ZrTa2O8 [#22] by r2SCAN meta-GGA → volume 13 Å³/atom
GeSe2 [#20], cell parameters taken from SiSe2 by GGA-PBEsol → lowest optical phonon frequency at Γ (imaginary shown as negative) -49.02 cm^-1
Cmce BaB2Se6(001) on P-4m2 Si3Ge(112) [diamond structure (110)] by r2SCAN+rVV10 with HSE06 band edges → hole barrier from the film into the substrate -0.561 eV, electron barrier from the substrate into the film 1.20 eV
Y4Te3 [#220] by r2SCAN+rVV10 → PDOS(E_F) of yttrium 4d orbitals per eV per atom of Y 0.38, PDOS(E_F) of tellurium 5s orbitals per eV per atom of Te 0.005, PDOS(E_F) of tellurium 5p orbitals per eV per atom of Te 0.026
ZnCu2SiTe2Se2 [#42] by HSE06+SOC → ratio of electrical conductivity to relaxation time at 600 K without doping 0.00078 ×10¹⁸ per Ω m s, ratio of electrical conductivity to relaxation time at 900 K without doping 0.026 ×10¹⁸ per Ω m s
ScYCF2 [#156] by r2SCAN meta-GGA (remark: signs depend on the cell's orientation) → electronic EO coefficient r22^el -1.26 pm/V, electronic EO coefficient r33^el -1.38 pm/V, electronic EO coefficient r51^el 0.03 pm/V, electronic EO coefficient r13^el 0.02 pm/V
YScZnNi [F-43m] by r2SCAN meta-GGA → ρ 5.658 g/cm³, average distance from each atom to its closest neighbor 2.908 Å, unit cell dimension a 6.715 Å, mean Zn-site bond distance (CN = 8) 2.908 Å
Co2Y2O7 [#227] by r2SCAN meta-GGA → magnetic moment 0.0 Bohr magnetons per atom
NiTi2La [#123], cell parameters taken from LaSc2Ni by GGA-PBEsol → lowest optical phonon frequency at Γ (imaginary shown as negative) 21.87 cm^-1
Zn3MoZr4 [#123] by r2SCAN meta-GGA → Zr 4d orbital occupancy per atom 3.4, occupied Zr 4d band centre relative to E_F -1.63 eV, Mo 4d orbital occupancy per atom 5.5, occupied Mo 4d band centre relative to E_F -1.51 eV, Zn 3d orbital occupancy per atom 9.9, occupied Zn 3d band centre relative to E_F -7.17 eV
Zr7TiC2N2 [Imm2] by LAK (remark: doubtful: it includes the strain energy of another functional's geometry) → formation enthalpy -1.0 eV per atom
Sn3Sr14P12 [#146] by r2SCAN+rVV10 → mean Bader effective charge Q_B of Sr 1.41 e, mean Bader effective charge Q_B of Sn 0.47 e, mean Bader effective charge Q_B of P -1.76 e
YS2H2I [#11] by r2SCAN+rVV10 → hole effective mass at 2 degrees from the direction perpendicular to the bc plane 1.4 m₀, m_h* (2° from c) 1.8 m₀, hole effective mass along the b axis 2.6 m₀
MnCsP [#129] by r2SCAN+rVV10 → largest local moment 3.88 Bohr magnetons, net magnetization 0.00 T, magnetic energy difference ΔE = E_other − E_FM (lowest-energy other order) -465 meV per magnetic atom [measured: ordered moment 3.55 μB (for Mn, at 5 K, by neutron diffraction, on a powder)]
Bi6SiTe10 [#166] by r2SCAN+rVV10 → mean Bader effective charge Q_B of Bi 0.76 e, mean Bader effective charge Q_B of Si 0.47 e, mean Bader effective charge Q_B of Te -0.50 e
tetragonal Fe2B [#140] by SevenNet-l3i5 (machine-learned potential) → formation enthalpy -0.4 eV per atom [measured: formation enthalpy -66.89 kJ/mol (powder, 298 K)]
TaCaO2N [#26] by r2SCAN meta-GGA → cohesive energy including spin-orbit coupling 6.68 eV per atom
CuAl2-type NiTa2 [#140] by PET-OMAD-S (machine-learned potential) → B_0 201 GPa
Co2Pd3RuSi3 [#38] by BEEF-vdW → magnetic moment 0.3 Bohr magnetons per atom
Ir2CoScB2 [#65] by r2SCAN meta-GGA → modulus of elasticity in shear 142 GPa, Young's modulus (Y) 360 GPa, Poisson's ratio (μ) 0.27, ρ 11.9 g/cm³, bulk modulus 263 GPa, universal anisotropy 0.18
Al2ScNa3Se6 [#12] by r2SCAN+SOC → r²SCAN energy gap with spin-orbit interaction 1.85 eV
VK2RbSe4 [#121] by r2SCAN+rVV10 → formation enthalpy -1.2 eV per atom
Al2CS [I-42d], Si on Al's site, in the growth that favours it most by r2SCAN with HSE06 band edges → defect formation enthalpy with the Fermi energy at midgap 0.40 eV
IrNaSe2 [#164] by PET-OMat-S (machine-learned potential) → formation enthalpy -0.6 eV per atom